Measurements on Ti5Si3 (D8_8, P63/mcm, 16 atoms per cell) yield a cell volume of 248.3 Å³. Measurements on Li (bcc, Im-3m, 2 atoms per cell, equilibrium value at absolute zero) yield a cell volume of 41.42 Å³. By experiment, one obtains for MnO (rocksalt, Fm-3m, 8 atoms per cell, 298 K) a cell volume of 87.97 Å³. By experiment, one obtains for Cu (fcc, Fm-3m, 4 atoms per cell) a cell volume of 46.95 Å³. By experiment, one obtains for NbMn2 (C14 Laves, MgZn2-type, P63/mmc, 12 atoms per cell, 100 K, single crystal XRD) a cell volume of 164.6 Å³. Measurements on Li2MnF6 (P-3m1, 27 atoms per cell, diffraction) yield a cell volume of 281.8 Å³. Measurements on KTaO3 (Pm-3m, 5 atoms per cell, 298 K, diffraction) yield a cell volume of 63.44 Å³. By experiment, one obtains for FePt3 (L1_2 cubic, Pm-3m, 4 atoms per cell) a cell volume of 57.51 Å³. Measurements on C6H3O2N3S (P21/c, Z = 4, 150 K, diffraction) yield a cell volume of 678.5 Å³. By experiment, one obtains for CeNiGe2 (orthorhombic CeNiSi2-type, Cmcm, 16 atoms per cell, 300 K, powder x-ray diffraction) a cell volume of 301.4 Å³. By experiment, one obtains for SrMg3SiN4 (I41/a, Z = 16, 293 K, diffraction) a cell volume of 1785 Å³. Measurements on Tm4InNi2Ge4 (C2/m, 22 atoms per cell, 293 K, diffraction) yield a cell volume of 419.4 Å³.